DFT results

Pd2Si in P-62m by r²SCAN → lattice parameter a 6.464 angstrom, c-axis length 3.509 angstrom [experiment: a = 6.496, c = 3.433 Å (Fe2P type)]
F8Mn4O in Cc by r2SCAN+U → mean Mn Bader volume 9.5 Å³, mean O Bader volume 14.2 Å³, mean F Bader volume 15.0 Å³
LaSr4 in R-3m by r²SCAN (remark: doubtful) → electron-phonon resistivity at 300 K 72.2 μΩ cm
BiBr6Cs2Na in P21/c by r2SCAN+rVV10 → main component V_zz of the EFG tensor at Cs 2.92 ×10²¹ V/m², EFG asymmetry (Cs) 0.32, unsigned quadrupole coupling constant (QCC) of Cs 0.242 MHz, highest-frequency Cs NQR line 0.051 MHz, main component V_zz of the EFG tensor at Na 0.103 ×10²¹ V/m², EFG asymmetry (Na) 0.21
(1 0 0) Ag2S3Si surface in P21/c, terminated by Ag over S, from the bulk band edges by r²SCAN → surface ionization energy 5.68 eV
(0 0 1) Mg4Sr3Y surface in P4/mmm, terminated by Mg over Sr and, on the other side, terminated by Sr over Mg and Y by r²SCAN → averaged surface energy E_surf 0.63 J/m², directionally averaged mean tensile surface stress f 0.7 N/m
CsH3Mg in R-3m by r²SCAN → calculated Kane energy at the minimum direct band gap 0.00 eV
CaMnO6Sr3 in R-3c by r2SCAN+U → K/μ 1.62, compressional wave velocity 6.46 km s⁻¹, shear sound velocity 3.76 km s⁻¹, Debye sound velocity v_D 4.17 km s⁻¹, Debye temperature θ_D 517 K, κ_L,min 1.3 W/m·K
Ba3O12Ta4 in Im-3m, neutral point defect V_Ba, Ba-rich by r²SCAN → formation energy before relaxation 3.59 eV, change in net magnetic moment 0.0 Bohr magnetons
F6RhSc in R-3, conduction-band electrons by HSE06 + spin-orbit coupling → Seebeck coefficient S at T = 900 K and doping concentration 1e+18 cm⁻³ -833 μV/K, Seebeck coefficient S at T = 900 K and doping concentration 1e+19 cm⁻³ -635 μV/K, Seebeck coefficient S at T = 900 K and doping concentration 1e+20 cm⁻³ -436 μV/K, Seebeck coefficient S at T = 900 K and doping concentration 1e+21 cm⁻³ -237 μV/K
AgPd2S3 in P-3m1 by r²SCAN → ΔE_hull 29 meV atom⁻¹, E_coh 3.64 eV per atom, mass per unit volume 6.26 g/cm^3
Ti2TaRu4Al in R3m, neutral Ti-on-Al antisite, 32-atom cell by r²SCAN (remark: doubtful: the result may have an error that comes from the set-up or the analysis) → mean outward displacement of first-shell atoms from the defect site 0.006 angstrom
Ba6O18W3Y2 in R-3m, holes in the valence band by r2SCAN + spin-orbit coupling → Seebeck coefficient S at T = 300 K and doping concentration 1e+18 cm⁻³ 760 μV/K, Seebeck coefficient S at T = 300 K and doping concentration 1e+19 cm⁻³ 562 μV/K, Seebeck coefficient S at T = 300 K and doping concentration 1e+20 cm⁻³ 368 μV/K, Seebeck coefficient S at T = 300 K and doping concentration 1e+21 cm⁻³ 188 μV/K
Y4Ir3Au in P4/mmm, +3% uniaxial strain along [100] by r²SCAN → c-axis length 14.12 angstrom, mass per unit volume 11.26 g/cm^3, average distance from each atom to its closest neighbor 2.974 angstrom, min. Y–1NN distance 2.945 angstrom, d_max from Y to its first coordination shell 3.499 angstrom, mean strain normal to the load axis -1.248 %
a-Si40N40O20, point defect Zr_Si, mean over sites by r²SCAN (remark: the same calculation in HSE06 failed its lab check in oxides; a learned potential made the glass) → charge-state transition level (0/+) referenced to the VBM -0.01 eV, charge-state transition level (-/0) referenced to the VBM 2.97 eV
AlFe3 in R-3m by r²SCAN → occupation n_3d per Fe atom 6.8, occupied Fe 3d band center relative to the Fermi level -2.60 eV, occupation n_3p per Al atom 2.7, occupied Al 3p band center relative to the Fermi level -4.14 eV
(10-10) Fe3SiW2 surface in P63/mmc, 8.1 Å film by PBEsol → work function φ 4.83 eV
fresnoite-type Ba2O8Si2V by r2SCAN+U → occupation n_2p per O atom 5.1, occupied O 2p band center relative to the valence band maximum -3.88 eV
IrLiMoOs in F-43m by r2SCAN+rVV10 → mass per unit volume 14.81 g/cm^3, energy above the lowest-energy combination of other phases 114 meV atom⁻¹, E_coh 6.03 eV per atom, density of states at the Fermi level 0.154 per eV per atom
β-NiS by PBE → spin contribution to the Ni magnetic moment 0.00 Bohr magnetons [experiment: NiS (P63/mmc): ordered moment = 1.45 μB (powder, for Ni, 4.2 K, neutron diffraction)]
AlCu4 in P213, at 300 K by r²SCAN → phonon frequency at which cumulative κ_lat reaches 50% of the total 48 cm-1, phonon frequency at which cumulative κ_lat reaches 90% of the total 121 cm-1
Ca3Ga8In3 in Immm by r²SCAN → width of the energy range where the principal components of Re ε differ in sign 0.00 eV, mean ε2 over 800–2500 nm (interband only, no Drude term) 45
Ca3Rh4Ge4 in Immm by r²SCAN → bare Drude plasma energy 3.58 eV, smallest eigenvalue of the unscreened plasma frequency tensor 2.66 eV, lowest volume plasmon energy E_p 14.74 eV, LSPR quality factor −ε′/ε″ (λ = 633 nm) 0.24, absorptance averaged over the solar spectrum in the opaque limit 42 %, visible light transmittance of a 10 nm film 29 %
AlInMgSe4 in I-4, +0.5% biaxial strain in the (110) plane by PBEsol → strain energy 0.246 meV atom⁻¹, mean in-plane normal stress in the tension-positive convention 0.295 GPa